Crystal, Space group, Case, Functional, Volume [Å³/atom], experiment
LaCo2As2, Fmmm, -, DFT (r2SCAN), 17.2, "LaCo2As2 (I4/mmm): volume 17.21 Å³/atom (298 K, diffraction)"
CaFeMoSb₂(PO₄)₆, "P1, No. 1", -, r2SCAN+U, 13.2, -
NiPt₃O₆, "Cmmm, No. 65", -, r2SCAN+U, 11.2, -
Cd₂TiSe₂S₂, "Fmm2, No. 42", -, HISS, 27.4, -
epsilon-Cu3Sn, Pmmn, -, DFT (PBEsol), 13.9, volume 14.05 Å³/atom (diffraction)
EuYbI₄, "P2/m, No. 10", -, r2SCAN+rVV10, 41.2, -
Y₃Co₄As₄, "Immm, No. 71", -, DFT (PBEsol), 16.3, -
SrRuIr₂Ga₄, "R-3m, No. 166", -, DFT (r2SCAN), 17.7, -
anti-CdCl2-type Cs₂O, "R-3m, No. 166", -, r2SCAN+rVV10, 31.9, volume 33.10 Å³/atom (diffraction)
MoPt2-type CrNi₂, -, -, DFT (PBEsol), 10.5, -
KAg₃Mn(CN)₆, "P312, No. 149", -, DFT (r2SCAN), 19.1, "volume 19.88 Å³/atom (293 K, diffraction)"
Ta₃Mo₃Al₂C₄, "P-3m1, No. 164", -, PET-OMat-S (machine-learned potential), 13.0, -
CaPdCuZn, "R3m, No. 160", -, r2SCAN+SOC, 19.5, -
Cu2TlAlSe3S, P1, -, SevenNet-l3i5 (machine-learned potential), 23.3, -
La₃Mg₄Sn₄, "Immm, No. 71", without spin polarization, DFT (r2SCAN), 27.7, -
Co₃Ni, "P-6m2, No. 187", -, DFT (r2SCAN), 10.6, -